According to DFT-r2SCAN, monoclinic H7 K2 Mo1 (space group C2/c, No. 15) has a local magnetic moment on Mo of 0.46 μB.

According to HSE06 + SOC, electrons in stannite Cu2ZnSiSe4 has a peak thermoelectric power factor per relaxation time at 300 K of 3.6 ×10¹⁰ W/(m K² s), a peak thermoelectric power factor per relaxation time at 600 K of 13 ×10¹⁰ W/(m K² s) and a peak thermoelectric power factor per relaxation time at 900 K of 27 ×10¹⁰ W/(m K² s).

According to HISS, the (100) triclinic Ag1 O6 V2 surface (space group P-1, No. 2) (6.9 Å film) (remark: doubtful) has a surface IP of 8.4 eV.

According to DFT-r2SCAN, the (100) tetragonal Mo1 Rh1 Zr6 surface (space group I4/mmm, No. 139) (4.6 Å film) has a density of electronic states g(E) within roughly 0.2 eV on either side of the Fermi level of 1.092 states/eV per atom.

At the r²SCAN+rVV10 level, tetragonal ordered Sr0.8Ca0.2S (space group I4/mmm, No. 139) (at 300 K) shows a phonon frequency at 50% of cumulative κ_lat (grain size 100 nm) of 86 cm^-1 and a phonon frequency at 90% of cumulative κ_lat (grain size 100 nm) of 148 cm^-1.

According to r²SCAN+rVV10 with HSE06 band edges, the point defect F_S in orthorhombic Ba2 S4 Ti1 (space group Pnma, No. 62) (site 4c at 0.19 0.25 0.4) (remark: further charges may be stable) has a free-to-bound emission linewidth at 300 K (hole capture in charge state 0) of 0.43 eV.

At the DFT-r2SCAN level, Co2ZnAl3 (space group P4/mmm) shows an avg. Bader vol. (Co) of 19.1 Å³, an avg. Bader vol. (Zn) of 17.3 Å³ and an avg. Bader vol. (Al) of 6.5 Å³.

According to DFT-r2SCAN, hexagonal Au2 Ga2 Mg1 Zr1 (space group P-6m2, No. 187) (remark: metallic, and in good metals electrons carry most of the heat) has a K/G of 2.63, a longitudinal sound velocity v_L of 4.01 km/s, a shear sound velocity of 2.01 km/s, an average sound velocity of 2.26 km/s, a T_D of 256 K and a κ_ph,min of 0.65 W m-1 K-1.

At the r²SCAN+U level, the (011) monoclinic Ba1 Mn1 O7 P2 surface (space group P21/c, No. 14) (Ba-terminated, with O, Mn and O beneath) shows a surface formation energy of 0.7 J m⁻².

At the DFT-r2SCAN level, tetragonal Au5 Ga1 Sb1 (space group P4/mmm, No. 123) shows a zz component of the Ga electric-field-gradient tensor in its principal axis system of 0.37 ×10²¹ V/m², a (V_xx − V_yy)/V_zz at the Ga site of 0.00, a size of the Ga NMR quadrupolar coupling C_Q of 1.52 MHz, a Ga NQR frequency ν_NQR (highest line) of 0.759 MHz, a zz component of the Sb electric-field-gradient tensor in its principal axis system of 11.1 ×10²¹ V/m² and a (V_xx − V_yy)/V_zz at the Sb site of 0.00.

At the evGW0@r²SCAN level, Pb2SeS (space group P4/nmm) (2 + 2 superlattice) shows a calculated E_g of 0.6 eV. When PbS0.5Se0.5 (alloy, Fm-3m) is measured, the band gap is 0.33 eV (300 K).

At the optB88-vdW level, tetragonal Mo2 Pt1 Rh1 (space group P4/mmm, No. 123) shows an atomic volume of 15 Å3/atom.

At the r²SCAN+U level, Ba2LaMoO6 (space group P21/c) shows a slope of E_g versus pressure of -7.7 meV/GPa, a calculated band gap volume deformation potential of 0.98 eV, a calculated logarithmic volume derivative of the minimum direct bandgap of 0.95 eV, a slope of ln(magnetic moment) vs. ln(volume) of 0.45 and a B of 127 GPa.

At the DFT-r2SCAN level, rhombohedral Ca1 S8 Zr4 (space group R-3m, No. 166) shows a B_0 of 46 GPa.

At the revPBE+D3, Reuss's bound, as under hydrostatic pressure level, crednerite CuMnO2 shows a B_0 of 99 GPa. When it is measured, the bulk modulus is 116 GPa (monoclinic distorted delafossite, powder, synchrotron XRD in diamond anvil cell).

According to DFT-HSE06, tetragonal P1 Pd2 Si1 Sr1 (space group I4mm, No. 107) has a single-crystal elastic constant C33 of 169.2 GPa, a single-crystal elastic constant C44 of 63.48 GPa, a Poisson's ratio ν_H in the Hill approximation of 0.313, a polycrystalline longitudinal sound velocity of 5.080 km/s, an isotropic aggregate V_S of 2.650 km/s and an elastic-constant Debye temperature T_D of 337.7 K.